1. Ca-Pd-In compound Ca<sub>2</sub>PdIn (Fm-3m, No. 225), wavelength: 633, thickness: 10: PBE, for the best-conducting or the mean polarisation energy of the lowest plasmon for the best-conducting or the mean polarisation 9.90 eV
2. zinc-blende InP (F-43m, No. 216), (111) in-plane biaxial strain of -1.5%: PBEsol shear modulus (Hill average) 32.17 GPa, Young's modulus (Hill average) 84.22 GPa, energy relative to the unstrained cell 5.377 meV/atom, mean in-plane stress, positive in tension -2.193 GPa, Poisson's ratio (Hill average) 0.309 [measured: InP (zincblende, F-43m): Poisson's ratio = 0.369 (300 K, stress and strain within {111} plane; derived from measured elastic constants, ultrasonic wave velocity); unstrained InP (F-43m): shear modulus = 34.3 GPa (isotropic average of measured elastic constants), Young's modulus = 86 GPa]